Simulation summary

| compound | space group | case | method | remark | result | experiment |
|---|---|---|---|---|---|---|
| Pd5ZnSe | P4/mmm | (100) surface, terminated by Pd3Se over Pd2Zn | r²SCAN | - | work function 4.88 eV | - |
| WC-type NbN | P-6m2 | - | LDA | - | lowest Γ-point phonon frequency excluding acoustic modes (imaginary reported as negative) 534.9 cm⁻¹ | - |
| calcium metagermanate | P-1 | lithium replacing calcium (Li(Ca)), site 2i at 0.28 0.89 0.87 | r2SCAN with HSE06 band edges | - | ZPL of the conduction-band-to-defect transition (initial charge state 0) 3.54 eV; E_rel (e⁻ capture at q = 0) 1.70 eV; avg. phonon energy (e⁻ capture at q = 0) 51 meV; lower bound on the Huang–Rhys factor S for electron capture in charge state 0 33.3; classical ΔEb for nonradiative electron capture at charge 0 0.50 eV; luminescence peak if a centre of charge 0 captures an electron radiatively 1.84 eV | - |
| TlMgUBr6 | P-31c | - | r2SCAN+U | - | convex hull distance ΔE_hull 43 meV per atom; volumetric mass density 4.79 g cm⁻³ | - |
| Mn2Ni | Pnma | - | r²SCAN | - | principal EFG component Vzz at the Ni site -1.49 ×10²¹ V/m²; EFG asymmetry parameter η at the Ni site 0.38; abs(CQ) for Ni 5.84 MHz; highest NQR transition frequency for Ni 2.99 MHz | - |
| Ba2Sc2(B2O5)(BO3)2 | C2/c | boron vacancy (V(B)), site 8f at 0.05 0.33 0.91, in the growth that favours it most | r2SCAN with HSE06 band edges | - | defect formation energy at mid-gap 2.80 eV | - |
| cubic hafnium(IV) nitride | - | - | HSEsol | - | theoretical energy band gap 1.90 eV | band gap = 2.05 eV (soft X-ray absorption and emission spectroscopy) |
| Pd3Te2 | R32 | - | HSE06 | - | formation energy per atom -0.55 eV/atom | - |
| MgFe5Rh6 | Immm | - | r2SCAN + spin-orbit coupling | - | magnetic hardness parameter 0.30; spin magnetization 1.61 T | - |
| ordered HfGe0.5Si0.5 | Amm2 | - | r²SCAN | - | Ge–Si nearest-neighbor distance 2.51 Å; Hf–Si nearest-neighbor distance 2.67 Å; Hf–Ge nearest-neighbor distance 2.71 Å | - |
| Ti6IrGa3 | P2_1/m | - | r²SCAN | - | formation energy per atom -0.53 eV/atom | - |
| α-SnSe | Pnma | holes | PBEsol on HSE06 bands + spin-orbit coupling | The mobility isn't shown to be converged with the carriers' mesh of wavevectors; Its two meshes differ by a factor of 1.5 or more, so the mobility and what follows from it may be far off | transport effective mass along the a axis at 300 K 0.92 m₀; conductivity effective mass along b at 300 K 0.30 m₀; c-axis conductivity mass at 300 K 0.22 m₀ | - |
| Th(AsO4)Br | C2/m | - | HSE06 | - | theoretical energy band gap 4.44 eV | - |
| SrInAlTe4 | P4/nbm | holes | HSE06 + spin-orbit coupling | - | Seebeck coefficient at 600 K and a carrier concentration of 1e+18 cm⁻³ 633 μV/K; Seebeck coefficient at 600 K and a carrier concentration of 1e+19 cm⁻³ 435 μV/K; Seebeck coefficient at 600 K and a carrier concentration of 1e+20 cm⁻³ 242 μV/K; Seebeck coefficient at 600 K and a carrier concentration of 1e+21 cm⁻³ 78 μV/K | - |
| GeSiAsP | P3m1 | - | r2SCAN+rVV10 | - | formation energy per atom -0.06 eV/atom | - |
| KGaH3 | P21/c | - | DD-r2SCANH with spin-orbit coupling | - | energy by which the lowest direct gap exceeds the band gap with the DD-r2SCANH functional 0.25 eV | - |
| BeAl2Te3Se | P1 | - | PBEsol | - | average high-frequency dielectric constant 8.002; orientationally averaged refractive index in the long-wavelength limit 2.829 | - |
| SrLaAgGe | F-43m | - | r²SCAN | - | cell volume per atom 27.6 Å3/atom | - |
| Ru2Ga3 | I4/mmm | - | r²SCAN | - | cell volume per atom 13.8 Å3/atom | - |
| La3FeBr3 | P2_1/m | - | r2SCAN+rVV10 | - | volumetric mass density 5.36 g cm⁻³; energy above the lowest-energy combination of other phases 63 meV per atom; cohesive energy 4.46 eV/atom | - |
| NaCeIn2Cl6 | C2/m | - | r2SCAN+U | - | magnetization 0.038 T | - |
| CsGdCr2O8 | P-3m1 | - | r²SCAN | - | theoretical min. direct gap 2.97 eV | - |
| non-crystalline O60La40 | - | gold replacing lanthanum (Au(La)) | HSE06 | this method failed its lab check; a learned potential made the glass | standard deviation of the (+1/0) charge transition level above the VBM across sites 0.16 eV; standard deviation of the (0/-1) charge transition level above the VBM across sites 0.37 eV; standard deviation of the (-1/-2) charge transition level above the VBM across sites 0.37 eV; standard deviation of the (0/-2) charge transition level above the VBM across sites 0.36 eV | - |
| La5Ge3 | P6_3/mcm | - | revPBE | - | formation energy per atom -0.70 eV/atom | - |
| SrIrZn2 | R3m | -1.5% biaxial strain in the (0001) plane | SG4 | - | lowest Γ-point phonon frequency excluding acoustic modes (imaginary reported as negative) 68.38 cm⁻¹ | - |
| Sr2BiScO6 | P2_1/c | manganese replacing scandium (Mn(Sc)) | r2SCAN with HSE06 band edges | further charges may be stable | PL band width W(300 K) for hole capture by the 0 state 0.53 eV | - |
| Sr5Se4Te | Immm | - | r²SCAN | - | formation energy per atom -2.30 eV/atom | - |
| Ba2Zn2Bi2O | P6_3/mmc | - | r2SCAN + spin-orbit coupling | The undoped crystal's own electrons and holes change the coefficient by 10 μV/K or more up to 10¹⁸ per cm³ at 300 K, up to 10¹⁹ at 600 K and up to 10²⁰ at 900 K, and the second set's often at heavier doping and lower temperature too. Those values, of which some even have their sign reversed, hang on the gap, and on giving electrons and holes the same relaxation time. r2SCAN can close a real gap | intrinsic Seebeck coefficient at 600 K -45 μV/K; intrinsic Seebeck coefficient at 900 K -75 μV/K | - |
| NiPdPt6Ge4 | Pm | - | r²SCAN | - | formation energy per atom -0.36 eV/atom | - |
| HgP2 | R3m | electrons | HSE06 + spin-orbit coupling | - | Seebeck coefficient at 600 K and a carrier concentration of 1e+18 cm⁻³ -520 μV/K; Seebeck coefficient at 600 K and a carrier concentration of 1e+19 cm⁻³ -351 μV/K; Seebeck coefficient at 600 K and a carrier concentration of 1e+21 cm⁻³ -62 μV/K | - |
| antiperovskite Mn3PtN | - | - | BEEF-vdW | not the ground state | cell volume per atom 12.5 Å3/atom | volume = 12.53 Å³/atom (diffraction) |
| CsK2MgF5 | Immm | - | r²SCAN | - | principal EFG component Vzz at the Cs site 13.9 ×10²¹ V/m²; EFG asymmetry parameter η at the Cs site 0.40; abs(CQ) for Cs 1.15 MHz; highest NQR transition frequency for Cs 0.243 MHz; principal EFG component Vzz at the K site -1.54 ×10²¹ V/m²; EFG asymmetry parameter η at the K site 0.48 | - |